Calculated properties

CsTaO3 in P4mm / HSE06 / theoretical least direct gap: 4.13 eV / density: 6.60 g/cm³
cubic perovskite CsCaCl3 in Pm-3m, temperature: 300 / self-consistent phonons (a learned potential corrected by PBEsol, on DFT's structure as the potential relaxed it when warm) / lowest static frequency in the superlattice at 300 K by SCPH in a potential corrected to PBEsol: 23 cm⁻¹ / static frequency of the softest mode that doubles the cell at 300 K by SCPH in a potential corrected to PBEsol: 23 cm⁻¹ / static frequency of the lowest optical mode at Γ at 300 K by SCPH in a potential corrected to PBEsol: 51 cm⁻¹ / static frequency of the lowest optical mode at Γ, if it's polar, at 300 K by SCPH in a potential corrected to PBEsol: 51 cm⁻¹ / anharmonicity σ at 300 K by SCPH as relaxed by a learned potential corrected to PBEsol: 0.35 / volume at 300 K by SCPH in a potential corrected to PBEsol: 31.35 Å³ per atom
LuRhIn in Pnma, (210) facet / PET-MAD / adsorption energy of whole CH4 by a learned potential, which relaxed the structures: -0.27 eV / energy of CH4's fragments side by side by a learned potential, which relaxed the structures: 0.09 eV
MoReSe4 in P-6m2 / rev-vdW-DF2 / density of states within about 0.2 eV of the Fermi level: 0.589 states/eV per atom / spin polarisation near the Fermi level: 10.09 % / largest spin moment on one atom: 0.304 μB
Ag2GeBr6 in C2/m / r2SCAN+rVV10 with independent particles and r2SCAN+rVV10's gap, where absorption reaches 1 per μm (remark: by direct transitions alone, 0.43 eV above the indirect gap) / photon energy at which absorption reaches 1 per μm: 1.07 eV
1H-CaAlSi / r²SCAN / ratio of the second-greatest to the greatest of the three principal plasma energies: 1 / redness a* less yellowness b*: -8
Ga in Cmce, at 5 GPa / PBEsol / change in volume: -6.687 %
hcp Sc in P63/mmc, -1.5% uniaxial strain along [0001] / PET-OMAD-S (machine-learned potential) (remark: without LO-TO splitting) / top optical phonon: 205 cm-1; vs lab value: unstrained Sc (P63/mmc): highest zone-centre phonon = 230.5 cm⁻¹ (inelastic neutron scattering)
In3P2Sb in Imm2 / PET-OMat-S (machine-learned potential) / volume: 29.5 Å³/atom
NdTc2Si2 in I4/mmm / r²SCAN / energy of formation: -0.63 eV/atom
Mg2HgSSe2 in I-4m2 / PBEsol / lowest optical phonon at the zone centre (negative if imaginary): 32.72 cm⁻¹
Cs2TiSe3 in Cmcm / r2SCAN+rVV10 / density: 4.44 g/cm³ / energy above competing phases: -56 meV/atom / cohesive energy: 3.95 eV/atom
OsBP5 in Pc / r²SCAN / volume: 14.5 Å³/atom
Th2PtCu3Sn4 in P-4m2 / PBE / net moment: 0.00 μB/atom
Ca2PI in R-3m / LDA (remark: doubtful) / mean electron mass: 0.44 m_e
antifluorite Li2S in Fm-3m / PBEsol on HSE06 bands+SOC / electron mobility at 300 K (mean over directions): 128.9 cm²/(V s) / electron mobility at 300 K (in the strained plane, on average): 128.9 cm²/(V s) / electron mobility at 300 K (normal to the strained plane): 128.9 cm²/(V s)
NbSiCl8 in P-1 / HSE06 / theoretical least direct gap: 2.20 eV
LiGaGe in F-43m / PET-OMAD-S (machine-learned potential) / energy of formation: -0.29 eV/atom
PdAsP in Cc / r²SCAN / density: 6.38 g/cm³ / energy above competing phases: 28 meV/atom / cohesive energy: 3.84 eV/atom
Tl2PbZrSe4 in C2/c / r²SCAN / volume: 28.8 Å³/atom; vs lab value: volume = 27.93 Å³/atom (296 K, diffraction)
LaMgGeH in P4/nmm, temperature: 300 / PET-OMat, anharmonic (SCPH), on a structure that the potential relaxed and DFT didn't / lowest static frequency in the superlattice at 300 K by SCPH in a learned potential: 52 cm⁻¹ / static frequency of the softest mode that doubles the cell at 300 K by SCPH in a learned potential: 58 cm⁻¹ / anharmonicity σ at 300 K by SCPH in a learned potential: 0.28 / vibrational free energy at 300 K by SCPH in a learned potential: 16.7 meV per atom / temperature from which it is stable by SCPH in a learned potential: 0.0 K
NiVO3 in P-1 / r2SCAN+U / density: 5.32 g/cm³
hexagonal TaB2, -1% biaxial strain in the (11-20) plane / r²SCAN / phonon-limited resistivity at 300 K: 10.3 μΩ cm; vs lab value: unstrained TaB2 (P6/mmm): resistivity = 33 μΩ cm (298 K)
Zr2Ni in I4/mcm / PBE / volume: 18.4 Å³/atom; vs lab value: volume = 18.32 Å³/atom (diffraction)
Bi3TeCl7 in P3m1 / HSE06+D3 / theoretical band gap: 3.04 eV
Hf3Ir5B2 in P4/mbm / r²SCAN / volume: 14.4 Å³/atom; vs lab value: volume = 14.25 Å³/atom (diffraction)
Li7CuO3(O2)4 in Cm / PBE / net moment: 0.01 μB/atom
RbRhP in P4/nmm / optB86b-vdW / density: 4.32 g/cm³ / energy above competing phases: 0 meV/atom / states at Fermi level: 0.55 per eV per atom
Ba2CuUO6 in I4/m / r2SCAN+rVV10 / shear modulus: 39 GPa / Young's modulus: 105 GPa
θ-Al2O3 in C2/m, -1% biaxial strain in the (001) plane / PET-MAD-S 1.6 (machine-learned potential) / energy relative to the unstrained cell: 2.459 meV/atom / mean in-plane stress, positive in tension: -4.263 GPa
TiRhCuIn in F-43m / r²SCAN / density: 8.91 g/cm³ / cohesive energy: 4.53 eV/atom / states at Fermi level: 0.78 per eV per atom
Tl2CO3 in C2/m / HSE06 / electronic permittivity: 3.42 / lowest optical vibration at Γ: 31 cm⁻¹ / highest vibration at Γ, with the longitudinal shift: 1514 cm⁻¹